At the r²SCAN + spin-orbit coupling level, valence-band holes in Ti3O3N2 [Cm] shows a max. power factor/τ (T = 300 K) of 12 ×10¹⁰ W/(m K² s), a max. power factor/τ (T = 600 K) of 29 ×10¹⁰ W/(m K² s) and a max. power factor/τ (T = 900 K) of 40 ×10¹⁰ W/(m K² s).
At the DFT (r2SCAN) level, La2Ga2Al5 [P4/mmm] shows a modulus of rigidity of 50.8 GPa, a Young's modulus E of 123 GPa, a Poisson ratio of 0.21, a theoretical density of 4.84 g cm⁻³, a bulk modulus (K) of 71.7 GPa and a universal anisotropy of 0.08.
According to r²SCAN with HSE06 band edges, the point defect Mg_In in ordered In0.25Al0.75N [Cm] (remark: further charges may be stable) has a number of unpaired spins in charge state 0 of 1 and a number of unpaired spins in charge state -1 of 0.00.
According to DFT (r2SCAN), Zn substituting for In (next to 3 Pd, 2 Pt and 6 Ti) in Ti2PtPdIn2 [P-6m2] (1 in 12) has a unit cell dimension a of 4.622 Å, a lattice parameter c of 5.538 Å, a mean distance between the dopant and its 11 nearest neighbours of 2.792 Å and a per-atom volume change ΔV/V_0 of -1.104 %.
According to r²SCAN+U, SrZn2MnF8 [I-4] has a site-averaged Mn spin moment (incl. induced contributions) of 5 μ_B.
According to DFT (r2SCAN), Cs2RbK2ReO6 [C2/m] has an E_above_hull of 8 meV per atom, a cohesive energy (E_coh) of 4.16 eV/atom, a theoretical density of 5.22 g cm⁻³ and a heat of formation with spin-orbit effects included of -1.788 eV/atom.
At the DFT-PBEsol level, RbLiTeO4 [I-4] shows a calculated direct gap E_g,dir of 3.029 eV.
According to DFT (r2SCAN), Ca2BiO2(AsO4) [Cmc21] has a bulk modulus of 71 GPa.
At the r²SCAN + spin-orbit coupling level, Al3BC [P63/mmc] (remark: The undoped crystal's own electrons and holes change the coefficient by 10 μV/K or more up to 10¹⁸ per cm³ at 600 K and up to 10¹⁹ at 900 K, and the second set's often at heavier doping and lower temperature too. Those values hang on the gap, and on giving electrons and holes the same relaxation time. r2SCAN usually makes a gap too narrow. HSE06 gives these bands a gap of 0.99 eV) shows an undoped a-axis Seebeck coefficient at 600 K of -161 uV/K, an undoped a-axis Seebeck coefficient at 900 K of -104 uV/K, an intrinsic S_cc(600 K) of -596 uV/K and an intrinsic S_cc(900 K) of -468 uV/K.
According to DFT (r2SCAN), a (023)-oriented surface of Ni9GaB8 [Cmcm] (no spin) has a surface energy of 2.1 J/m^2.
According to DFT (r2SCAN), Y4Ni2InSi4 [C2/m] has an elastic stiffness constant C44 of 78.5 GPa, an elastic stiffness constant C55 of 55.6 GPa, an elastic stiffness constant C66 of 84.1 GPa, an elastic stiffness constant C15 of -15.8 GPa, an elastic stiffness constant C25 of 6.3 GPa and an elastic stiffness constant C35 of 5.2 GPa.
According to DFT (r2SCAN), LuNpO4 [P4/mmm] has a m* of holes parallel to the (001) plane of 4.2 m_e and a hole mass parallel to the c-axis of 10 m_e.
At the BLYP level, NaCrF6 [Fm-3m] (on the lattice of NaMoF6) shows a degree of spin polarisation around E_F of 100 % and a largest atomic spin magnetic moment of 0.937 μ_B.
According to DFT (r2SCAN), Ta2NbW2Mo4 [C2/m] has a density of states at the Fermi energy including spin-orbit interaction of 0.41 per eV per atom.
According to rev-vdW-DF2, P-phase NaNbO3 has a unit cell dimension a of 5.511 Å, a cell parameter along the b axis of 5.565 Å and a lattice parameter c of 15.607 Å. As measured, NaNbO3 (Pbcm) has a = 5.503, b = 5.568, c = 15.516 Å (diffraction, on the paper's own axes).
According to DFT (r2SCAN), Li4PbPtO6 [C2] has a first-neighbor distance r(Li–O) of 2.01 Å, a first-neighbor distance r(Pt–O) of 2.02 Å and a first-neighbor distance r(Pb–O) of 2.18 Å.
According to HSE06 + spin-orbit coupling, the interface of Ga0.875In0.125P with AlP0.8125As0.1875 on a (001) AlP0.8125As0.1875 substrate has a band offset CBM(second layer) − CBM(first layer) of -0.510 eV, a band offset VBM(first layer) − VBM(second layer) of 0.485 eV, a calculated band gap E_g of the first layer of 2.171 eV and a calculated band gap E_g of the second layer of 2.146 eV.
According to DFT (r2SCAN), a (0001)-oriented surface of Pt2In3 [P-3m1] has a surface energy of 0.9 J/m^2.
At the r²SCAN-L level, MnCo2Al [Fm-3m] (+1.6% biaxial strain in the (001) plane) shows an average DOS within approximately ±0.2 eV of the Fermi level of 0.565 states/eV per atom, a mean Fermi speed of 1.695 10⁵ m/s, a degree of spin polarisation around E_F of 65.29 %, a largest atomic spin magnetic moment of 2.762 μ_B, an E_strain of 1.727 meV per atom and a mean biaxial stress (tension positive) of 3.631 GPa.
According to DFT (r2SCAN), BaMg5Ag2 [Immm] has a ΔH_f of -0.1 eV/atom.
At the r²SCAN+rVV10 level, cubic RuAl (111) deposited on rhombohedral YOF (0001) shows a d_min (film–substrate) of 2.49 Å and an interfacial dipole of 0.696 eV.
According to DFT (r2SCAN), BaPd(IO3)4 [P1] has an α_e of 7.55, a Fröhlich α (holes) of 8.80 and an average longitudinal optical (LO) phonon energy of 37 meV.
At the r²SCAN+rVV10 level, hexagonal Dy (0001) deposited on rhombohedral LaCuO2 (01-12) (remark: this method failed a lab check: work of separation) shows an interface separation energy of 2.24 J/m^2.
At the r²SCAN+U level, ZnNi3O4 [P63/mmc] shows a highest magnetic moment on any atom of 1.66 μ_B, a volume magnetization μ_0M of 0.00 T and an energy change from FM to the most stable non-FM ordering of -61 meV per magnetic atom.
According to r²SCAN + spin-orbit coupling, Ag2CdGeS4 [I-42m] (remark: The undoped crystal's own electrons and holes change the coefficient by 10 μV/K or more up to 10¹⁸ per cm³ at 900 K, and the second set's often at heavier doping and lower temperature too. Those values hang on the gap, and on giving electrons and holes the same relaxation time. r2SCAN usually makes a gap too narrow. HSE06 gives these bands a gap of 1.63 eV) has a Seebeck coefficient α at 600 K without doping of -581 uV/K and a Seebeck coefficient α at 900 K without doping of -393 uV/K.
At the r²SCAN+D3 level, glassy GeSbTe (atomic ratio Ge:Sb:Te = 32:8:60) (remark: a learned potential made the glass) shows an E_form of 0.029 eV/atom.
According to r²SCAN with HSE06 band edges, the point defect Ge_Cu in SrCu2GeSe4 [Ama2] (in the growth that favours it most) (remark: further charges may be stable) has a midgap formation energy of 1.34 eV.
According to r²SCAN+U, Rb2CeMnO4 [P2/m] has an E_above_hull of 57 meV per atom and a theoretical density of 5.38 g cm⁻³.
According to PBEsol+DMFT, HfFeSb [P63mc] has a largest lasting magnetic moment of any d shell in the paramagnetic regime of 0.768 μ_B, a maximum short-time (τ = 0) d-shell moment of 1.823 μ_B and a mass enhancement m*/m of 1.809.
According to DFT (r2SCAN), Pt6CdSn [P4/mmm] has a cadmium electric field gradient (V_zz) of -0.28 ×10²¹ V/m² and an asymmetry parameter η of the Cd EFG tensor of 0.00.
At the r²SCAN+rVV10 level, amorphous Ta50Ti30La20 oxide (remark: a learned potential made the glass) shows a mass per unit volume of 6.68 g cm⁻³.
According to r²SCAN and r²SCAN+rVV10, CsTmCdTe3 [Cmcm] has a total (electronic + ionic) dielectric constant of 12.